DFT results

Hf4GaPN2 (space group No. 187) by r2SCAN -> distance to the convex hull 96 meV/atom, cohesive energy (E_coh) 6.53 eV per atom, total density of states (TDOS) at EF 0.30 per eV per atom, γ_band 5.60 mJ/(mol K²), theoretical density 11.66 g/cm^3, E_form (SOC) -1.371 eV per atom
Ti2NbTe4 (space group No. 12), (001) plane strained biaxially by +0.75% by PBEsol+DMFT -> Sommerfeld coefficient γ 34.006 mJ/(mol K²)
YPt2Zn5 (space group No. 71) by r2SCAN -> distance to the convex hull 62 meV/atom, cohesive energy (E_coh) 3.44 eV per atom, total density of states (TDOS) at EF 0.35 per eV per atom, γ_band 6.56 mJ/(mol K²), theoretical density 9.76 g/cm^3, E_form (SOC) -0.568 eV per atom
Y2AgAl (space group Pmma) by r2SCAN -> distance to the convex hull 11 meV/atom, cohesive energy (E_coh) 4.07 eV per atom, total density of states (TDOS) at EF 0.54 per eV per atom, γ_band 5.08 mJ/(mol K²), theoretical density 5.48 g/cm^3
Cu4As (space group I4/m) by r2SCAN -> distance to the convex hull 62 meV/atom, cohesive energy (E_coh) 3.63 eV per atom, total density of states (TDOS) at EF 0.30 per eV per atom, γ_band 3.55 mJ/(mol K²), theoretical density 8.73 g/cm^3
Mg2CuZn3 (space group No. 166) by r2SCAN -> distance to the convex hull 0.0 meV/atom, cohesive energy (E_coh) 2.15 eV per atom, total density of states (TDOS) at EF 0.22 per eV per atom, γ_band 3.12 mJ/(mol K²), theoretical density 5.55 g/cm^3
LaSc2Ni (space group No. 123) by PBEsol+DMFT -> Sommerfeld coefficient γ 11.852 mJ/(mol K²)
TaMnSi (space group No. 62) by r2SCAN -> distance to the convex hull 0.0 meV/atom, cohesive energy (E_coh) 5.86 eV per atom, total density of states (TDOS) at EF 0.25 per eV per atom, γ_band 1.77 mJ/(mol K²), theoretical density 10.53 g/cm^3, E_form (SOC) -0.581 eV per atom
kesterite Ag2ZnGeS4 by r²SCAN, quasi-harmonic to first order, at constant pressure, with the electrons' part, if any -> CP (r²SCAN, T = 300 K) 183.2 J/(mol K)
alpha-B (space group R-3m), at 5 GPa by PBEsol -> entropy at 298.15 K 5.082 J/(mol K) [experiment: B (β-rhombohedral, R-3m) at ambient pressure: standard entropy = 5.9 J/(mol K) (single crystal, 298 K)]
Ni3Te4 (space group No. 166) by PBEsol+DMFT -> Sommerfeld coefficient γ 10.738 mJ/(mol K²)
BiAlSe2F4 (space group No. 1) by PET-MAD, harmonic, at constant volume, on a structure that the potential relaxed and DFT didn't -> lattice specific heat Cv at 298 K (harmonic phonons, ML potential) 169.6 J/(mol K)
In8Sn3 (space group No. 12) by r2SCAN -> cohesive energy (E_coh) 2.57 eV per atom, total density of states (TDOS) at EF 0.44 per eV per atom, γ_band 11.3 mJ/(mol K²), theoretical density 7.20 g/cm^3, E_form (SOC) 0.062 eV per atom
Li6AuCd5 (space group No. 71) by r2SCAN -> distance to the convex hull 24 meV/atom, cohesive energy (E_coh) 1.81 eV per atom, total density of states (TDOS) at EF 0.29 per eV per atom, γ_band 8.3 mJ/(mol K²), theoretical density 6.45 g/cm^3, E_form (SOC) -0.295 eV per atom
BaCaRhGa (space group No. 160) by r²SCAN+rVV10 -> distance to the convex hull 81 meV/atom, cohesive energy (E_coh) 3.80 eV per atom, total density of states (TDOS) at EF 0.68 per eV per atom, γ_band 6.44 mJ/(mol K²), theoretical density 4.54 g/cm^3
MgZrNi2 (space group Fm-3m) by PBEsol+DMFT -> Sommerfeld coefficient γ 7.564 mJ/(mol K²)
CaRhIn (space group Pnma) by r2SCAN -> distance to the convex hull 0.0 meV/atom, cohesive energy (E_coh) 3.92 eV per atom, total density of states (TDOS) at EF 0.51 per eV per atom, γ_band 3.57 mJ/(mol K²), theoretical density 6.55 g/cm^3
LiMgAs (space group F-43m) by a learned potential, harmonic, at constant volume, without any electrons' part, on a structure that the potential relaxed and DFT didn't -> lattice specific heat Cv at 298 K (harmonic phonons, ML potential) 66.6 J/(mol K)
LaMgPd2Zn2 (space group No. 164) by r2SCAN -> distance to the convex hull 23 meV/atom, cohesive energy (E_coh) 3.43 eV per atom, total density of states (TDOS) at EF 0.40 per eV per atom, γ_band 5.70 mJ/(mol K²), theoretical density 7.23 g/cm^3
KNi2Se2 (space group No. 139) by PBEsol+DMFT -> Sommerfeld coefficient γ 22.095 mJ/(mol K²) [experiment: Sommerfeld coefficient = 44 mJ/(mol K²) (with a mass enhanced only at low temperatures, from 2 to 10 K, by heat capacity, on a powder)]
GaSi5 (space group No. 164) by PET-MAD, harmonic, at constant volume, on a structure that the potential relaxed and DFT didn't -> lattice specific heat Cv at 298 K (harmonic phonons, ML potential) 123.0 J/(mol K)
Ba6ThO8 (space group No. 225) by harmonic phonons in HSE06 (as a correction to r²SCAN's) -> vibrational contribution to the entropy at T = 298 K at the HSE06 level 506 J/(mol K), heat capacity at 298 K in the harmonic approximation (HSE06) 342 J/(mol K), HSE06 ratio of the top to the bottom of the first phonon gap (1 if gapless) 1.18, highest zone-centre mode wavenumber from HSE06 neglecting LO/TO splitting 540 cm-1, frequency of the most unstable phonon mode in HSE06 (negative, or 0 if all modes are stable) 0 cm-1, HSE06 frequency of the softest zone-centre optic mode (negative when imaginary) 24 cm-1
HfTiMo14 (space group No. 65) by r2SCAN -> distance to the convex hull 31 meV/atom, cohesive energy (E_coh) 5.67 eV per atom, total density of states (TDOS) at EF 0.49 per eV per atom, γ_band 18.4 mJ/(mol K²), theoretical density 10.25 g/cm^3, E_form (SOC) -0.050 eV per atom
C5H7CdCl2N3O3 (space group P-1) by r²SCAN+rVV10 -> isochoric molar heat capacity at 50 K 65 J/(mol K), isochoric molar heat capacity at 100 K 126 J/(mol K), isochoric molar heat capacity at 200 K 197 J/(mol K), isochoric molar heat capacity at 298 K 252 J/(mol K), isochoric molar heat capacity at 600 K 359 J/(mol K), isochoric molar heat capacity at 1000 K 428 J/(mol K)